DFT results

andalusite (Al$_2$SiO$_5$), +4.5% strain along [001], no Poisson relaxation
functional: HSE06@PBE
calculated energy gap: 6.41 eV
expt.: unstrained Al2SiO5 (andalusite, Pnnm): band gap 9.2 eV (300 K, normal-incidence specular reflectance)

MgSnN2 (Pmc21)
functional: HSE06 hybrid DFT
calculated energy gap: 2.13 eV
expt.: MgSnN2 (alloy, Fm-3m): band gap 2.3 eV

paraelectric Al$_2$BaO$_4$
functional: GGA-PBE
theoretical density: 3.96 g/cm³
decomposition energy (negative if stable): 6 meV/atom
atomization energy per atom: 6.07 eV atom⁻¹
expt.: Al2BaO4 (P63): density 3.99 g/cm³

NaB$_2$H$_8$ (Fm-3m)
functional: r2SCAN meta-GGA
mean atomic volume: 8.0 Å³ per atom

Na2LiCuS2 (Ibam)
functional: GGA-PBE
theoretical density: 2.89 g/cm³
decomposition energy (negative if stable): 30 meV/atom
atomization energy per atom: 3.17 eV atom⁻¹

Rh$_2$FeMn (Fm-3m)
functional: r2SCAN meta-GGA
theoretical density: 9.55 g/cm³
atomization energy per atom: 5.06 eV atom⁻¹
DOS at E$_F$: 0.288 per eV per atom

CdTe
functional: RPBE
harmonic average of the effective mass of holes over crystal directions: 0.165 m_0
expt.: hole mass 0.72 mₑ (of the heavy hole)

BiSb$_3$SeTe$_5$ (Cm), 2D slab, 2L
functional: PET-MAD-S 1.6+D3(BJ) (machine-learned potential)
cleavage energy E$_{cl}$: 0.35 J/m^2

GaSrSiH (P3m1), (0001) biaxial strain, ε = -1%
functional: PBEsol on HSE06 bands+SOC
orientation-averaged electron mobility at 300 K: 254.7 cm² V⁻¹ s⁻¹
300 K electron mobility averaged within the strain plane: 323.4 cm² V⁻¹ s⁻¹
μ$_e$ at 300 K (⊥ strained plane): 117.4 cm² V⁻¹ s⁻¹
300 K hole mobility μ$_p$, avg. over crystal directions: 227.8 cm² V⁻¹ s⁻¹
300 K average hole mobility in the plane of the applied strain: 248.9 cm² V⁻¹ s⁻¹
mobility of holes along the normal to the strained plane at T = 300 K: 185.5 cm² V⁻¹ s⁻¹

gamma-MnS
functional: r2SCAN meta-GGA
mean atomic volume: 21.4 Å³ per atom
expt.: MnS (F-43m): volume 21.95 Å³/atom (diffraction)

Au$_2$Sr$_5$O$_8$ (I4/mmm)
functional: r2SCAN meta-GGA
high-frequency dielectric constant: 4.27
minimum optical phonon frequency at q = 0: 78 cm⁻¹
highest zone-centre vibrational frequency including the LO shift: 619 cm⁻¹

TaMg$_2$LuN$_4$ (P2/c)
functional: r2SCAN meta-GGA
mean atomic volume: 11.2 Å³ per atom

InAg$_3$F$_6$ (P2$_1$/c)
functional: HSE06 hybrid DFT
calculated direct band gap: 2.73 eV

NiRb$_3$F$_7$ (P4/mbm)
functional: r2SCAN meta-GGA
net magnetization: 0.00 μB per atom

ZrCl (P-3m1)
functional: r2SCAN+rVV10
remark: the magnetic order is undecided
maximum local magnetic moment: 0.07 μB
saturation magnetisation μ_0M_s: 0.04 T
magnitude of the spin polarisation P at the Fermi energy: 39 %
magnetic energy difference ΔE = E$_{other}$ − E$_{FM}$ (lowest-energy other order): 3 meV per magnetic atom

TiCrNaS$_4$ (Pm)
functional: r2SCAN+rVV10
electron density-of-states effective mass: 2.11 m_0
lightest principal electron mass: 0.26 m_0
heaviest principal electron mass: 23.56 m_0
energy separation to the next conduction band at the CBM: 0.13 eV
hole DOS mass: 1.42 m_0
hole effective mass in the lightest direction: 0.34 m_0

TlCl2 (R3m)
functional: r2SCAN+rVV10
theoretical density: 3.85 g/cm³
atomization energy per atom: 2.59 eV atom⁻¹
expt.: TlCl2 (scheelite type, I41/a): density 4.64 g/cm³

ScLuB$_2$S$_6$ (R-3)
functional: GGA-PBEsol
harmonic average of the effective mass of holes over crystal directions: 0.564 m_0

BaIr2Ge2 (I4/mmm), (001) surface
functional: r2SCAN+rVV10
WF: 1.55 eV

PbBe$_2$N$_2$ (No. 140)
functional: HSE06 hybrid DFT
calculated energy gap: 0.70 eV

D022 Al$_3$V, uniaxial [110] strain of -1.6%
functional: r2SCAN meta-GGA
lowest zone-center optical phonon frequency (negative if imaginary): 231.1 cm⁻¹

ThI3F (Cmc21, No. 36)
functional: r2SCAN+rVV10
net magnetization: 0.00 μB per atom

GaN
functional: PBEsol on HSE06 bands+SOC
μ$_h$ (⊥ c, 300 K): 65.01 cm² V⁻¹ s⁻¹
μ$_h$,c (300 K): 49.65 cm² V⁻¹ s⁻¹
300 K average hole mobility in the plane of the applied strain: 65.01 cm² V⁻¹ s⁻¹
mobility of holes along the normal to the strained plane at T = 300 K: 49.65 cm² V⁻¹ s⁻¹
expt.: hole mobility 30 cm²/(V s) (wurtzite), hole mobility 30 cm²/(V s) (wurtzite, 300 K)

NiRb$_2$F$_6$ (P-3m1)
functional: r2SCAN meta-GGA
incompressibility: 29 GPa

Ga$_4$In$_3$Pd$_3$ (Im-3m)
functional: r2SCAN+rVV10
theoretical density: 8.44 g/cm³
decomposition energy (negative if stable): 13 meV/atom
atomization energy per atom: 3.76 eV atom⁻¹
DOS at E$_F$: 0.22 per eV per atom

AlBr$_2$O$_6$Cl (P1)
functional: r2SCAN meta-GGA
calculated direct band gap: 2.72 eV

delafossite AgCoO2 (R-3m)
functional: r2SCAN+U
net magnetization: 0.00 μB per atom

HgBrCl (P2$_1$2$_1$2$_1$)
functional: r2SCAN+rVV10
net magnetization: 0.00 μB per atom

Al$_2$Ni (P-3m1)
functional: rSCAN
remark: doubtful
average band velocity magnitude at E$_F$: 6.037 10⁵ m/s

Nb$_2$Se (P4/nmm)
functional: vdW-DF-cx
enthalpy of formation: -0.55 eV atom⁻¹

AuCu3-type YIn3 (Pm-3m), +1% biaxial strain in the (001) plane, other dimensions held
functional: GGA-PBEsol
remark: without LO-TO splitting
highest Γ-point phonon frequency: 161 cm⁻¹

MoSiC$_2$ (P6$_3$mc)
functional: PET-OMat-S (machine-learned potential)
incompressibility: 199 GPa